DFT (PBE) predicts that orthorhombic perovskite SrTcO3 [Pnma, no. 62] has a volume of 13 Å³ per atom.

DFT (PBE) gives Cs2NaGaAs2 [Ibam, no. 72] a calculated band gap of 0.9 eV.

r2SCAN+rVV10 predicts that Tl2FeGaSe4 [P-4m2] has a density-of-states mass of the electrons of 0.43 mₑ, an electron mass in the lightest direction of 0.40 mₑ, an electron mass in the heaviest direction of 0.50 mₑ, an electrons' distance to the next band at their edge of 0.20 eV, a density-of-states mass of the holes of 1.44 mₑ and a hole mass in the lightest direction of 0.57 mₑ.

In the lab, Ga2S3 (Cc) shows an optical gap of 3.44 eV (α, monoclinic). DD-RSH-CAM with spin-orbit coupling predicts that monoclinic digallium trisulfide [Cc, no. 9] has a calculated band gap of 3.5 eV.

DFT (PBEsol) predicts that PrPd2Bi [Fm-3m, no. 225] has a density of 11.02 g/cm³ and a states at Fermi level of 0.36 per eV per atom.

an optimally tuned hybrid (PBE-based) gives CaIn2N2 [P63/mmc] a tuned share of exact exchange at short range of 14.3 % and a spread of the Wannier function that it's tuned on of 2.21 Å².

DFT (PBEsol) gives the (010) surface of MnP-type PdGe [Pnma] (5.4 Å film) a density of states within about 0.4 eV of the Fermi level of 0.447 states/eV per atom.

DFT (PBEsol) gives the (001) surface of MgCuAl2 [Cmcm] (3.5 Å film) a mean distance to the nearest neighbour of 2.528 Å, a distance between the film's outermost nuclei of 2.668 Å and a shortest distance between two atoms of 2.491 Å.

DFT (r2SCAN) gives Lu3BC3 [P4/mmm, no. 123] a formation energy of -0.6 eV per atom.

r2SCAN+U+rVV10 gives K3CrCl5 [C2/c, no. 15] a formation energy of -1.9 eV per atom.

DFT (r2SCAN) gives Th2UO6 [P-3m1] a largest atomic moment of 1.72 μB, a magnetisation of 0.18 T and a lead of parallel spins over the best other order of 4 meV per magnetic atom.

r2SCAN+rVV10 predicts that KSnBr3 (potassium tin tribromide) [Cmcm, no. 63] has a net magnetic moment of 0.0 μB per atom.

r2SCAN+rVV10 gives BaCd2TlSb3 [Imm2, no. 44] a volume of 31 Å³ per atom.

Experimentally, unstrained LiAlO2 (phase not stated) has a Debye temperature of 676 K (calorimetric, low-temperature heat capacity). DFT (PBEsol) gives α-LiAlO2 [R-3m] (+1.12% shear strain between [0001] and [1-100]) a longitudinal speed of sound in a polycrystal of 9.252 km/s, a transverse speed of sound in a polycrystal of 5.621 km/s and an elastic Debye temperature of 922.0 K.

r2SCAN+rVV10 predicts that PTe3 [P321, no. 150] (spin polarisation off) has a volume of 41 Å³ per atom.

DD-r2SCANH with spin-orbit coupling predicts that ThAg2P2 [P-3m1] has a calculated band gap of 1.4 eV.

r2SCAN predicts that Ge, doped with 10^20.4 cm⁻³ Ga, grown at 900 °C has a log10 of the holes per cm³ of 20.40, an acceptor level of 0.00847 eV and a log10 of the solubility per cm³ of 20.94.

DFT (r2SCAN) gives Na2TlAgF6 [R3, no. 146] a static dielectric constant of 6.

DFT (r2SCAN) gives LiTi2O3 [Immm, no. 71] a formation energy of -2.8 eV per atom.

DFT (r2SCAN) gives BaW2P2 [I4/mmm, no. 139] a formation energy of -0.6 eV per atom.

In experiments on V3Ge (Pm-3n), the volume is 13.48 Å³/atom (diffraction). PET-OMAD-S (machine-learned potential) predicts that A15 V3Ge [Pm-3n, no. 223] has a volume of 13 Å³ per atom.

r2SCAN+D3(BJ) predicts that a sheet of In2SeS [P63mc, no. 186] (N = 2 layers) has a cleavage energy of 0.3 J/m².

DFT (PBE) gives Ti2NbB6 [P6/mmm, no. 191] a calculated band gap of 0.0 eV.

r2SCAN+rVV10 gives NiC2N2H8(C2O4) [C2/m, no. 12] a density of 2.19 g/cm³, an energy above competing phases of 87 meV/atom and a cohesive energy of 4.60 eV/atom.